optB88-vdW gives AuGaLi2 [F-43m, cubic] a volume of 15.3 Å³/atom. As measured, it has a volume of 14.81 Å³/atom (diffraction). PBEsol gives NaLi3Te2 [Pn-3m] a volume of 25.1 Å³/atom. PBE predicts that HfNbC2 [P-3m1] has a volume of 12.4 Å³/atom. PET-OMat-S (machine-learned potential) predicts that AlRhRuW [P4mm, tetragonal] has a volume of 14.3 Å³/atom.